Calculations on InAl3As3P (Amm2) (+4.5% shear strain between [100] and [001]) with WC yield a calculated smallest valence-to-conduction band gap at the same k-point of 1.011 eV.
Measurements on N2 (Pa-3) find an optical gap of 8.5 eV (film, 6 K, VUV absorption). With HSE12, we obtain for α-elemental nitrogen (Pa-3) (under 2 GPa pressure) (remark: doubtful: the result may owe much to the strain of another method's geometry) a calculated smallest valence-to-conduction band gap at the same k-point of 9.844 eV.
Calculations on strontium nitride hydride (R3m) with mBJ yield a calculated smallest valence-to-conduction band gap at the same k-point of 3.204 eV.
Calculations on Ba3HfZr2O9 (P-3m1) (+3.38% shear strain between [0001] and [11-20]) with GW (G0W0@r2SCAN) yield a calculated smallest valence-to-conduction band gap at the same k-point of 5.006 eV.
With GW (G0W0@r2SCAN), we obtain for ordered Si0.5Ge0.5 (Imm2) (-2.4% isotropic strain within the (001) plane) a calculated smallest valence-to-conduction band gap at the same k-point of 1.148 eV.
Calculations on PdLa2BaO5 (P4/mbm) with mTASK yield a calculated smallest valence-to-conduction band gap at the same k-point of 3.245 eV.
With HSE06+D3(BJ), we obtain for NbNO2F6 (C2/m) (under 1 GPa pressure) a calculated smallest valence-to-conduction band gap at the same k-point of 6.037 eV.
With HSE06+D3, we obtain for BiInCl6 (P312) a calculated smallest valence-to-conduction band gap at the same k-point of 4.742 eV.
Calculations on In2Al2AsBi3 (P3m1) (in the In2Al2AsSb3 lattice) with LC-ωPBE yield a calculated smallest valence-to-conduction band gap at the same k-point of 4.051 eV.
Calculations on HfSnSi2O8 (Cmm2) with DFT-HSE06 yield a calculated smallest valence-to-conduction band gap at the same k-point of 4.541 eV.
With revM11, we obtain for Bi2Ca2Ba (P-3m1) a calculated smallest valence-to-conduction band gap at the same k-point of 5.390 eV.
With HSE06+D3(BJ), we obtain for tetraarsenic pentasulfide (P21/m) a calculated smallest valence-to-conduction band gap at the same k-point of 2.737 eV.
Calculations on 1T-hafnium(IV) sulfide (P-3m1) with DFT-HSE06 yield a calculated smallest valence-to-conduction band gap at the same k-point of 2.772 eV.
In experiments on Cd0.75Hg0.25Te (alloy, F-43m), the optical gap is 1.03 eV (film, electrodeposited, annealed at 300 C, optical absorption). Calculations on Cd3HgTe4 (Fmm2) (+0.75% uniaxial strain along [110]) with DFT-PBEsol (remark: doubtful: it relaxed to a cell whose proportions differ from the given one's by over 8%) yield a calculated smallest valence-to-conduction band gap at the same k-point of 0.241 eV.
With HSE06+D3(BJ), we obtain for PtZr2S4Se2 (P3m1) a calculated smallest valence-to-conduction band gap at the same k-point of 1.733 eV.
Experiment gives unstrained Cu2SiS3 (Cc) a band gap of 2.56 eV (powder). Calculations on monoclinic Cu2SiS3 (+3.6% uniaxial strain parallel to [001]) with vdW-DF3-opt1 yield a calculated smallest valence-to-conduction band gap at the same k-point of 0.888 eV.
Calculations on SnPbSeTe (P4/nmm) (+0.75% biaxial strain in the (001) plane) with TASK yield a calculated smallest valence-to-conduction band gap at the same k-point of 0.512 eV.
Experiment gives Ga0.6In0.4P (alloy, F-43m) a band gap of 1.85 eV (approximate, 30-35 nm film made by In ion implantation into GaP(111) and annealing). With DFT-HSE06, we obtain for In2Ga3P5 (Imm2) (+1.6% biaxial strain in the (100) plane) a calculated smallest valence-to-conduction band gap at the same k-point of 1.617 eV, a harmonic mean of the directional hole effective masses of 0.237 mₑ, a strain-induced change in total energy of 6.012 meV atom⁻¹ and a half-trace of the in-plane stress tensor (compression negative) of 2.641 GPa.
With SCAN0, we obtain for CdBa2P2 (Cmc21) a calculated smallest valence-to-conduction band gap at the same k-point of 2.143 eV.
Calculations on CdBe2Se3 (Cc) with PBEsol0 yield a calculated smallest valence-to-conduction band gap at the same k-point of 3.910 eV.
Calculations on Au2SbAsS4 (P1) (-1% isotropic strain within the (010) plane) with PBEsol+D3(BJ) yield a calculated smallest valence-to-conduction band gap at the same k-point of 1.506 eV.
Calculations on the (010) BaI4 surface (P-1) (t_film = 15.7 Å) with DFT-HSE06 yield a calculated smallest valence-to-conduction band gap at the same k-point of 2.329 eV.
With DD-r2SCANH, we obtain for gallium orthovanadate (Cmcm) (in the AlVO4 lattice) a calculated smallest valence-to-conduction band gap at the same k-point of 5.795 eV.
Calculations on the (11-20) ordered AlP0.4Sb0.6 surface (R3m) (t_film = 4.2 Å) with HSE03 yield a calculated smallest valence-to-conduction band gap at the same k-point of 2.292 eV.
With HSEsol, we obtain for CuKO (I4/mmm) a calculated smallest valence-to-conduction band gap at the same k-point of 2.883 eV.
With optB88-vdW, we obtain for C12H8AuN5O3 (C2) a calculated smallest valence-to-conduction band gap at the same k-point of 1.295 eV.
Calculations on Mg5SrP4 (P-3m1) with DFT-r2SCAN yield a calculated smallest valence-to-conduction band gap at the same k-point of 2.402 eV.
With DFT-r2SCAN, we obtain for Cd3Se2Te (P3m1) (-1.5% isotropic strain within the (0001) plane) a calculated smallest valence-to-conduction band gap at the same k-point of 0.515 eV.
In the lab, unstrained BeO (P63mc) shows a band gap of 10.6 eV. Calculations on BeO (P42/mnm) (+3% uniaxial strain along [100]) with DFT-r2SCAN yield a calculated smallest valence-to-conduction band gap at the same k-point of 7.975 eV.
Calculations on GaAsSSe3 (P1) (in the GaPSSe3 lattice) with DFT (LDA) yield a calculated smallest valence-to-conduction band gap at the same k-point of 1.010 eV.
Calculations on AuInI2 (C2/m) (+0.5% uniaxial strain parallel to [100]) with DFT-HSE06 yield a calculated smallest valence-to-conduction band gap at the same k-point of 1.988 eV, a strain-induced change in total energy of 0.005 meV atom⁻¹ and a longitudinal stress in uniaxial tension (+) or compression (−) of 0.016 GPa.
When CuScS2 (P3m1) is measured, the smallest direct gap is 2.3 eV (optical absorption). With DD-RSH-CAM, we obtain for CuScS2 (P3m1) a calculated smallest valence-to-conduction band gap at the same k-point of 3.144 eV.